Computed values

Within r²SCAN, Na5Ru2P2 in I4/mmm, #139 is found to have a K0 of 24 GPa.
elemental tantalum (Ta) in Im-3m, #229 (at 4 GPa) was studied in PET-OMAD-S (machine-learned potential), where its K0 equals 191 GPa. In the lab, Ta (Im-3m) at ambient pressure shows a bulk modulus of 200 GPa (298 K, isothermal).
V6PtPd in Pm-3, #200 was studied in MACE-MPA-0 (machine-learned potential), where its K0 equals 178 GPa.
Within r²SCAN, GdFe3NiB4 in Pmn21, #31 is found to have a K0 of 180 GPa.
Within r²SCAN, TiHg in P4/mmm, #123 (NM calculation) is found to have a K0 of 121 GPa.
Within PET-OMAD-S (machine-learned potential), indium monoiodide (InI) in Cmcm, #63 is found to have a K0 of 19 GPa.
Within r²SCAN, TaMn2 Laves phase is found to have a K0 of 118 GPa.
Within PBEsol, ordered K0.75Li0.25I in Pm-3m, #221 is found to have a K0 of 14 GPa.
ordered CoGe0.25Si0.75 in R3, #146 was studied in PET-OMAD-S (machine-learned potential), where its K0 equals 214 GPa.
CsV2O5 in P21/m, #11 was studied in r²SCAN, where its K0 equals 39 GPa.
Within PBEsol, aluminium antimonide (AlSb) (ε_biax = +3% in the (110) plane) is found to have a K0 of 44 GPa. Experimentally, unstrained AlSb (zincblende, F-43m) has a bulk modulus of 58.2 GPa.
InIO4 in Cmcm was studied in r²SCAN+rVV10, where its K0 equals 109 GPa.
HgAs2O6 in P-31m, #162 was studied in PET-OMAD-S (machine-learned potential), where its K0 equals 132 GPa.
Within PET-OMAD-S (machine-learned potential), zircon-type scandium(III) phosphate is found to have a K0 of 158 GPa.
α-potassium acid fluoride (at 4 GPa) was studied in PBEsol, where its K0 equals 50 GPa. As measured, KHF2 (I4/mcm) at ambient pressure has a bulk modulus of 25.1 GPa (powder).
C15 HfNi2 in Fd-3m was studied in PBEsol, where its K0 equals 197 GPa.
Within r²SCAN, GdNi2Be3 in P6/mmm, #191 is found to have a K0 of 125 GPa.
Within PET-OMAD-S (machine-learned potential), CaMgS2 in P4/mmm, #123 is found to have a K0 of 67 GPa.
Within PBEsol, rocksalt caesium chloride in Fm-3m, #225 is found to have a K0 of 15 GPa. Experimentally, CsCl (Pm-3m) has a bulk modulus of 18 GPa (static compression).
Within PET-OMat-S (machine-learned potential), GdNiSi in P4/nmm, #129 is found to have a K0 of 87 GPa.
B2 LaCd (at 2 GPa) was studied in PBEsol, where its K0 equals 59 GPa.
Within r²SCAN+rVV10, tellurium(IV) oxide (TeO2) in P212121, #19 is found to have a K0 of 46 GPa. Experimentally, TeO2 (tetragonal, P41212) has a bulk modulus of 46.75 GPa (298 K, isothermal, Hill average from single-crystal constants, ultrasonic pulse).
Within PET-OMAD-S (machine-learned potential), TiNbC2 in P4/mmm, #123 is found to have a K0 of 256 GPa.
Within PET-OMAD-S (machine-learned potential), zincblende Si0.5Ge0.5 is found to have a K0 of 77 GPa.
Within r²SCAN, CoBe3 in I4/mmm, #139 is found to have a K0 of 163 GPa.
BAl2PAs2 in P3m1 was studied in PET-OMat-S (machine-learned potential), where its K0 equals 84 GPa.
TiTaNbC3 in I4mm, #107 was studied in PBEsol, where its K0 equals 312 GPa.
Within PBE, Mo5PtB2 in I4/mcm, #140 is found to have a K0 of 272 GPa.
Within r²SCAN, GdB2C in I41/amd, #141 is found to have a K0 of 155 GPa.
Within PBEsol, Zr3MoN4 in P-6m2, #187 is found to have a K0 of 282 GPa.
Within PBE, KNa2CuO2 in I4mm, #107 is found to have a K0 of 38 GPa.
TaNiB in Cmcm, #63 was studied in r²SCAN, where its K0 equals 273 GPa.